First-principles data

With r²SCAN, we obtain for Y<sub>2</sub>AgIn<sub>2</sub> (space group C2/m) an elastic constant (C46) of 1.8 GPa.
Calculations on P<sub>3</sub>N<sub>3</sub>Cl<sub>3</sub>F<sub>3</sub> (space group Cmc2<sub>1</sub>) with r2SCAN+rVV10 yield an electron mass (along a) of 0.90 m_e, an electron mass (along b) of 1.1 m_e and an electron mass (along c) of 1.1 m_e.
With r²SCAN, we obtain for L21 DyAg2In a nearest neighbours (Ag–In) of 3.00 Å and a nearest neighbours (Dy–Ag) of 3.00 Å.
With the study of doping limits (r2SCAN+rVV10, against HSE06's band edges), we obtain for Sr<sub>3</sub>As<sub>4</sub> (space group Fdd2) a n-type doping limit below the conduction-band bottom of -0.53 eV and a p-type doping limit above the valence-band top of -0.37 eV.
With r²SCAN, we obtain for Ba<sub>2</sub>Ag<sub>4</sub>InPb<sub>3</sub> (space group P-4m2) a density of 8.501 g/cm³, a mean distance to the nearest neighbour of 3.030 Å, a lattice constant a of 4.904 Å, a lattice constant c of 11.72 Å and a mean distance from the Pb site to its first shell of neighbours of 2.872 Å.
With r2SCAN+rVV10, we obtain for neptunium triiodide (NpI<sub>3</sub>) (space group Cmcm) a bulk modulus of 21 GPa.
With r2SCAN+rVV10, we obtain for I41/amd Sn(100) on P42/mnm GeO2(110) a shortest distance across of 2.15 Å and an interface dipole of -2.01 eV.
With r²SCAN, we obtain for Sc<sub>2</sub>PtSe (space group Cmcm) a shear modulus of 40.3 GPa, a Young's modulus of 107 GPa, a Poisson ratio of 0.32, a density of 7.65 g/cm³, a hydrostatic bulk modulus of 99.6 GPa and a universal anisotropy index of 1.3.
With r²SCAN, we obtain for Zr3Pt3ZnIn2 (space group Amm2) a quadrupole coupling size (In) of 135 MHz and a highest NQR line (In) of 22.0 MHz.
With r2SCAN+rVV10 shifted to the HSE06 gap, we obtain for Na<sub>2</sub>HfI<sub>6</sub> (space group R-3) a refractive index at 589 nm (across c) of 2.23 and a refractive index at 589 nm (along c) of 2.26.
Calculations on an In<sub>5</sub>NP<sub>2</sub>Sb<sub>2</sub>(11-20) slab (space group R3m) (film 8.4 angstroms in thickness) with rev-vdW-DF2 yield a surface electron affinity of 4.54 eV.
With r²SCAN, we obtain for PtAgF<sub>6</sub> (space group R-3) a formation energy of -1.45 eV per atom.
With r2SCAN+rVV10 shifted to the HSE06 gap, we obtain for C15H14O2S (space group P-1) a calculated onset above band gap of 0.03 eV, an onset of direct absorption at 10 per μm of 3.02 eV, a direct absorption at 589 nm of 0.00 per μm and an efficiency of an ideal solar cell 0.5 μm thick by direct absorption of 7.4 %.
Calculations on an indium atom occupying a cadmium lattice site (In<sub>Cd</sub>) in ordered CdGe<sub>0.5</sub>Si<sub>0.5</sub>P<sub>2</sub> (space group I-4) (Wyckoff position 2a (0, 0, 0)) with r2SCAN with HSE06 band edges yield a transition level above valence band (+1/0) of 2.05 eV and a transition level below conduction band (+1/0) of 0.03 eV.
With r²SCAN, we obtain for Mn<sub>3</sub>Ru<sub>3</sub>ZnP<sub>4</sub> (space group P-6m2) a states at the Fermi level of 0.54 per eV per atom.
With r2SCAN+rVV10 with HSE06 band edges, we obtain for P63/mmc Ti(0001) on Fm-3m KI(100) (remark: this method failed a lab check: a barrier's change between two metals on one substrate) an electron barrier of 0.840 eV and a hole barrier of 3.87 eV.
With r2SCAN+rVV10, we obtain for Cs<sub>4</sub>Ge(P<sub>2</sub>S<sub>6</sub>)<sub>2</sub> (space group C2/c) an electrons per atom (filled shells, S 3p) of 4.6 and a band centre from the valence band top (filled shells, S 3p) of -1.98 eV.
With CAM-B3LYP, we obtain for W<sub>3</sub>S<sub>2</sub>Se<sub>2</sub>Te<sub>2</sub> (space group P3m1) (at p = 1.5 GPa) a calculated band gap of 3.36 eV.
With r2SCAN shifted to the HSE06 gap, we obtain for argyrodite-type Ag<sub>8</sub>SiS<sub>6</sub> (space group Pna2<sub>1</sub>) a calculated onset above band gap of 0.16 eV, an onset of direct absorption at 10 per μm of 2.87 eV, a direct absorption at 589 nm of 3.9 per μm and an efficiency of an ideal solar cell 0.5 μm thick by direct absorption of 24.1 %.
Calculations on F2MnO3W (space group Cmcm) with HSE06 yield a sizes of the largest moments within atomic spheres (Mn) of 4.18 μB.
With r²SCAN, we obtain for Ce2Ni7-type La<sub>2</sub>Ni<sub>7</sub> a net magnetic moment of 0.15 μB per atom. Experimentally, it has a saturation moment per atom of 0.08556 μB (in a saturating field, 4.2 K, magnetisation extrapolated from high field).
With r²SCAN, we obtain for a HoRh<sub>6</sub>Ge<sub>4</sub>(30-31) slab (space group P-6m2) a surface energy of 1.85 J/m².
With r²SCAN, we obtain for VRhIr (space group Cmcm) a field gradient Vzz (V) of 0.83 ×10²¹ V/m², a field gradient's asymmetry (V) of 0.60, a quadrupole coupling size (V) of 1.05 MHz, a highest NQR line (V) of 0.216 MHz and a field gradient Vzz (Rh) of 0.76 ×10²¹ V/m².
Calculations on LiTlCl<sub>2</sub> (space group Cmcm) with r²SCAN yield a volume of 25.7 Å³ per atom.
Calculations on B1 sodium bromide (using the r2SCAN-rVV10 relaxed structure) with G0W0@r2SCAN yield a calculated band gap of 7.35 eV. When it is measured, the band gap is 7.5 eV (NaCl structure, approximate value).
With r2SCAN+rVV10, we obtain for amorphous Ge<sub>0.19</sub>Si<sub>0.22</sub>Se<sub>0.45</sub>S<sub>0.14</sub> (remark: a learned potential made the glass) a density of 3.600 g/cm³, a Young's modulus of 18.462 GPa, a mean coordination of 2.780, a mean bond length of 2.356 Å and a formation energy of -0.328 eV/atom.
Calculations on SrAg<sub>5</sub> (space group F-43m) (at p = 1.5 GPa) with r²SCAN yield a lowest optical phonon at the zone centre (negative if imaginary) of 53.17 cm⁻¹.
With r2SCAN+rVV10, we obtain for ZnSn<sub>3</sub>Sb<sub>4</sub> (space group R3m) a formation energy of 0.05 eV per atom.
With r²SCAN, we obtain for HfPd (space group P4/nmm) a lattice constant a of 3.402 Å, a lattice constant c of 6.279 Å, a density of 13.02 g/cm³, a mean distance to the nearest neighbour of 2.749 Å, a shortest distance from Hf to its first shell of neighbours of 2.749 Å and a longest distance from Hf to its first shell of neighbours of 3.402 Å.
Calculations on C8H5FeNO2S (space group P-1) with r2SCAN+rVV10 yield a field gradient Vzz (N) of -6.65 ×10²¹ V/m², a field gradient's asymmetry (N) of 0.40, a quadrupole coupling size (N) of 3.29 MHz, a highest NQR line (N) of 2.80 MHz, a field gradient Vzz (Fe) of 8.72 ×10²¹ V/m² and a field gradient's asymmetry (Fe) of 0.39.
With r²SCAN, we obtain for a hexagonal close-packed palladium(20-21) slab a surface energy of 1.64 J/m². In the lab, Pd (fcc, Fm-3m) shows a mean surface energy of 2.1 J/m².
With HSE06, we obtain for electrons in the conduction band of tetragonal samarium vanadate (space group I4<sub>1</sub>/amd) a Seebeck coefficient at 900 K (doping 1e+18 per cm³) of -647 μV/K, a Seebeck coefficient at 900 K (doping 1e+19 per cm³) of -449 μV/K, a Seebeck coefficient at 900 K (doping 1e+20 per cm³) of -255 μV/K and a Seebeck coefficient at 900 K (doping 1e+21 per cm³) of -94 μV/K.